Calculated properties

crystal & symmetry & system & theory & calculated E$_g$ [eV] & measured \\
\hline
Na$_2$Sr$_3$CeO$_6$ & C2/m & - & HSE06 & 4.21 & - \\
MgPdO3 & P6322 & - & PBEsol & 1.39 & - \\
MoWO$_6$ & P4mm & -2.4% uniaxial strain along [110], other dimensions held & HSE06@PBE & 1.45 & - \\
luzonite Cu$_3$AsS$_4$ & - & at 6 GPa & HSE06 & 0.93 & Cu3AsS4 (I-42m) at ambient pressure: band gap 1.2 eV \\